Calculated properties

triclinic Na$_2$Li$_2$Sr$_2$CaSi$_2$N$_6$ (space group P1); an estimate of Ce³⁺'s light (PBEsol ΔSCF and a learned potential's force constants, scaled to measurement); estimated energy of Ce³⁺'s 5d-4f emission 2.11 eV
tetragonal Li$_2$Ba$_2$Mg$_2$Al$_2$GeSiN$_8$ (space group P$\bar{4}$); an estimate of Ce³⁺'s light (r²SCAN+U ΔSCF and a learned potential's force constants, scaled to measurement); estimated energy of Ce³⁺'s 5d-4f emission 1.62 eV